First-principles data

Crystal & Space group & Case & measured & Theory & Volume [Å³/atom] \\
\hline
tetragonal K$_{2}$NpMoO$_{6}$ & I4/mmm, tetragonal & - & - & r²SCAN+U & 13.9 \\
La7Ni17 & I-42m & - & - & r2SCAN & 15.7 \\
tetragonal InAl$_{2}$PAs$_{2}$ & I-4m2, tetragonal & - & - & r²SCAN+D3(BJ) & 23.4 \\
tetragonal Th$_{2}$CuC$_{2}$ & I4/mmm, tetragonal & - & - & r2SCAN & 17.9 \\
orthorhombic copper(II) sulphide & - & - & volume 16.71 Å³/atom (8 K, diffraction) & r2SCAN & 16.8 \\
Ru2Ir & C2/m & - & - & r2SCAN & 13.7 \\
Ba2PuO2(AsO4)2 & C2/m & - & - & r²SCAN+U & 16.7 \\
orthorhombic LaYSc$_{4}$ & Cmcm, orthorhombic & - & - & r2SCAN & 28.1 \\
Ta2AsP & Imm2 & Imm2 order with 33% unlike pairs & - & r2SCAN & 16.6 \\
Sr3Ti2SnO9 & P-3m1 & -1.2% uniaxial strain along [11-20] & - & SevenNet-l3i5 (machine-learned potential) & 12.7 \\
monoclinic La$_{4}$RhPt$_{2}$ & C2/m, monoclinic & - & - & r2SCAN & 29.3 \\
tetragonal W$_{2}$Ge & P4/mmm, tetragonal & - & - & r2SCAN & 15.4 \\
trigonal MgCd$_{8}$TeS$_{8}$ & P-31m, trigonal & - & - & r2SCAN & 20.9 \\
orthorhombic BaNi$_{2}$In$_{3}$ & Cmcm, orthorhombic & - & - & r2SCAN & 22.0 \\
NpBr4F & I4/m & - & - & r²SCAN+rVV10 & 31.5 \\
orthorhombic Y$_{2}$Cu$_{2}$Ga$_{3}$ & Cmcm, orthorhombic & - & - & r2SCAN & 18.6 \\
BeP2 & P21/c & -0.5% biaxial strain in the (010) plane & - & PBEsol & 15.9 \\
monoclinic AgAs$_{2}$Se$_{2}$Br$_{2}$ & C2/m, monoclinic & - & - & r²SCAN+rVV10 & 24.5 \\
tetragonal ScMg$_{2}$Ge & P4/mmm, tetragonal & - & - & r2SCAN & 19.4 \\
cubic SrNi$_{3}$P$_{3}$ & Pm-3n, cubic & - & - & r2SCAN & 16.8 \\
monoclinic C$_{16}$H$_{12}$CoN$_{2}$O$_{4}$ & Cc, monoclinic & - & - & r²SCAN+rVV10 & 10.5 \\
Ca2AgAuO4 & C2/m & - & - & MACE-MPA-0 (machine-learned potential) & 14.3 \\
Li2Ni3SiO6 & C2/m & - & - & r2SCAN & 8.4 \\
tetragonal Fe$_{8}$Co & I4/mmm, tetragonal & - & - & PBEsol & 10.9 \\
hcp elemental rubidium & - & - & Rb (Im-3m): volume 88.70 Å³/atom (90 K, diffraction) & r2SCAN & 95.5 \\
orthorhombic TaRh$_{2}$ & Cmmm, orthorhombic & -1.6% biaxial strain in the (001) plane & - & HSEsol+SOC & 14.2 \\
monoclinic LiCe$_{5}$Te$_{8}$ & C2, monoclinic & - & - & r²SCAN+rVV10 & 31.2 \\
Ba6Si2I3Br & C2/m & - & - & r²SCAN+rVV10 & 42.1 \\
rhombohedral CsNpCl$_{6}$ & R-3m, rhombohedral & - & - & r²SCAN+U & 33.6 \\
hexagonal SbCu & P6$_{3}$/mmc, hexagonal & - & - & optB88-vdW & 20.2 \\
orthorhombic Cu$_{2}$GeTe$_{3}$ (copper germanium telluride) & Imm2, orthorhombic & -2.25% uniaxial strain along [001] & - & LDA & 25.8 \\
AlIn3O4Cl4 & Fmm2 & - & - & rVV10 & 18.8 \\